Calculated properties

magnesite (magnesium carbonate) (at 10 GPa) was studied in DFT (LDA), where its volume per atom equals 8.3 A^3/atom. Measurements on MgCO3 (R-3c) at ambient pressure find a volume of 9.32 Å³/atom (diffraction).

Within DFT (PBEsol), Be4CdZn3S8 (P3m1) is found to have a lowest ω_opt(Γ) (< 0 if imaginary) of 34.94 cm⁻¹, a mean clamped-ion dielectric constant of 5.784, a lattice thermal conductivity at 300 K, averaged over x, y and z of 13.78 W/mK, a κL (⊥ c, 300 K) of 16.63 W/mK, a c-axis lattice thermal conductivity at 300 K of 8.069 W/mK and an average κL at 300 K (isotopically pure) of 14.50 W/mK.

Within HSE06 + spin-orbit coupling, free holes in TiRuGe (Ima2) is found to have a Seebeck coefficient S at T = 300 K and doping concentration 1e+18 cm⁻³ of 5 μV/K, a Seebeck coefficient S at T = 300 K and doping concentration 1e+19 cm⁻³ of 5 μV/K, a Seebeck coefficient S at T = 300 K and doping concentration 1e+20 cm⁻³ of 6 μV/K and a Seebeck coefficient S at T = 300 K and doping concentration 1e+21 cm⁻³ of 6 μV/K.

Th2Ni2InBi (I-42d) (temperature: 900, bands: hse06, carriers: electrons, doping: 19) was studied in AMSET without the carriers' screening of phonons (r²SCAN's bands fitted to HSE06's, with spin-orbit coupling), where its μe (AMSET, 900 K) equals 129 cm2/V·s, its AMSET electron mobility along the second-best axis at 900 K equals 122 cm2/V·s, its POP share of the total electron scattering rate at 900 K (pure crystal) equals 95 %, its electron POP scattering rate at 900 K (undoped crystal) equals 26.4 per ps, its electron mobility at n = 10¹⁹ cm⁻³ and 900 K (AMSET) equals 125 cm2/V·s and its n-type electrical conductivity from AMSET at a carrier density of 10¹⁹ cm⁻³ and T = 900 K equals 2317 S/cm.

Within r²SCAN+rVV10, a Fm-3m HfC(100)/P4/nmm NdOBr(001) junction is found to have a d_min (film–substrate) of 3.37 angstrom and a dipole-induced potential shift at the interface of 0.371 eV.

trigonal GST-225 was studied in r²SCAN+rVV10, where its average on-site IFC (Ge) equals 70 N/m, its average on-site IFC (Sb) equals 67 N/m and its average on-site IFC (Te) equals 72 N/m.

La4AsS3 (Pm-3m) was studied in r²SCAN+rVV10, where its CIE 1976 lightness equals 45, its CIELAB red-green coordinate a* equals -3, its b* (CIELAB color) equals -11 and its CIELAB chroma C* equals 12.

WMo2Te2Se4 (P3m1) was studied in hybrid DFT (HSE06), where its computed band-gap energy equals 0.87 eV.

Within r²SCAN with HSE06 band edges, Cl_O in LiTaO2 (P6_3/mmc) (in the growth that favours it most) is found to have a formation energy at the VBM for charge state +1 of 2.62 eV and a formation energy at the VBM for charge state -1 of 6.70 eV.

Within DFT (r2SCAN), AgGaSeS (Cc) is found to have an electron effective mass for density of states calculations of 0.15 m_e, an effective density of states for electrons at T = 300 K of 1.4e+18 cm^-3, an energy offset of the second conduction band from the first of 1.64 eV, a hole effective mass of 0.67 m_e, a hole DOS mass mdh of 0.84 m_e and a valence band effective density of states Nv at 300 K of 1.9e+19 cm^-3.

Within DFT (r2SCAN), Sc6RhGa5 (Cmmm) is found to have a 450 nm reflectance of 50 %, a 550 nm reflectance of 54 %, a 633 nm reflectance of 54 % and a 650 nm reflectance of 54 %.

Within r²SCAN+U+rVV10 shifted to the HSE06 gap, CsCrPuCl6 (C2) is found to have a threshold energy for direct absorption of 1 per micrometer of 3.09 eV, a computed blueshift of the absorption onset from the bandgap of 0.09 eV, a threshold energy for direct absorption of 10 per micrometer of 4.31 eV, a 589 nm absorption coefficient due to k-conserving transitions of 0.00 per μm and an ideal solar conversion efficiency of a 0.5 micron thick PV cell without phonon-assisted absorption of 2.4 %.

Within DFT (r2SCAN), B19 ZrPd is found to have an electric field gradient Vzz at Zr of 3.28 ×10²¹ V/m², a Zr-site field-gradient asymmetry parameter of 0.35, a size of the Zr NMR quadrupolar coupling CQ of 13.9 MHz, a highest Zr NQR frequency of 4.09 MHz, an electric field gradient Vzz at Pd of 3.01 ×10²¹ V/m² and a Pd-site field-gradient asymmetry parameter of 0.70.

Within DFT (r2SCAN), Sr2PdNpO6 (C2/m) is found to have an electron effective mass for density of states calculations of 3.8 m_e, an effective density of states for electrons at T = 300 K of 1.8e+20 cm^-3, a separation between the lowest conduction band and the next one of the same spin of 0.62 eV, a hole effective mass of 2.7 m_e, a hole DOS mass mdh of 5.9 m_e and a valence band effective density of states Nv at 300 K of 3.6e+20 cm^-3.

Ba5Nb3O3F20 (P6_3/m) was studied in DFT (r2SCAN), where its minimum Nb–O interatomic distance equals 1.75 angstrom, its first-neighbor distance r(F–F) equals 1.96 angstrom, its minimum Nb–F interatomic distance equals 1.99 angstrom and its minimum Ba–F interatomic distance equals 2.61 angstrom.

Mn2Pt3Zn (P4/mmm) was studied in DFT (r2SCAN), where its net magnetic moment μ equals 0.00 μB/atom.

Within HSE06 + spin-orbit coupling, electrons in CaBiSbO6 (P-31c) is found to have a (PF/τ)_max (300 K) of 2.8 ×10¹⁰ W/(m K² s), a (PF/τ)_max (600 K) of 7.7 ×10¹⁰ W/(m K² s) and a (PF/τ)_max (900 K) of 14 ×10¹⁰ W/(m K² s).

A random mixed crystal of In0.633Y0.367N (P6_3mc) was studied in DFT (r2SCAN), where its volume per atom equals 16.4 A^3/atom.

Within DFT (PBEsol), SmLu3S8 (P1) is found to have a net magnetic moment μ of 0.43 μB/atom.

PdPt (I41/amd) was studied in DFT (r2SCAN), where its avg. Im ε_inter for λ from 800 to 2500 nm equals 64.

Within r²SCAN+rVV10, SrMgTe2 (R-3m) (at 300 K) is found to have a wavenumber below which modes carry 50% of the heat in a polycrystal with 100 nm grains of 61 cm⁻¹ and a wavenumber below which modes carry 90% of the heat in a polycrystal with 100 nm grains of 107 cm⁻¹.

Within DFT (r2SCAN), SrMgAgIn2 (Imm2) is found to have a ρλ along the worst axis of 14.6 ×10⁻¹⁶ Ω m².

Sc4Zr2In3N3 (C2/c) was studied in DFT (r2SCAN), where its formation energy from the elements equals -1.31 eV per atom.

NaTl2TiCl6 (P-1) was studied in r²SCAN+U+rVV10, where its electron m* at 3° relative to the a axis equals 3.1 m_e and its effective mass of electrons at an angle of 3° to the crystallographic b axis equals 8.4 m_e.

Electron self-trapping in Sr2TeF2 (I4/mmm) was studied in DFT (r2SCAN) (remark: no self-trapped carrier was found), where its polaron self-trapping energy equals 0.00 eV.

Within DFT (r2SCAN), BaPd3In5 (Cmcm) is found to have a formation energy from the elements of -0.56 eV per atom.

Within DFT (PBEsol), a neutral Mn vacancy (site 2 of 2) in MnBi2Te4 (P-1) (28-atom cell) (remark: not the ground state) is found to have a total spin magnetic moment of the cell of 13 μ_B and a largest on-site spin moment of 4.042 μ_B.

Within r²SCAN+rVV10 with HSE06 band edges, Al on Hf's site in Hf2TeS6 (C2/m) (in the growth that favours it most) (remark: further charges may be stable) is found to have a formation energy for EF in the middle of the band gap of 0.22 eV.

Sc2GaSi2 (P4/mbm) was studied in DFT (r2SCAN), where its K0 equals 98 GPa.

Within r²SCAN+rVV10, C8H11NO7 (P-1) is found to have an effective mass of holes at 10° to the a-axis of 2.4 m_e and a hole mass along an axis tilted 11° from [110] of 5.2 m_e.

Cu2Ga2Se3S (C2) was studied in DFT (r2SCAN) (remark: signs depend on the cell's orientation), where its electro-optic tensor element r61 equals 1.96 pm/V and its electro-optic tensor element r22 equals -0.38 pm/V.

LaAg2 (I4/mmm) was studied in hybrid DFT (HSE06), where its mean density of states in a window of roughly ±0.2 eV centred on EF equals 0.475 states/eV per atom and its Fermi velocity averaged over the Fermi surface equals 6.218 10⁵ m/s.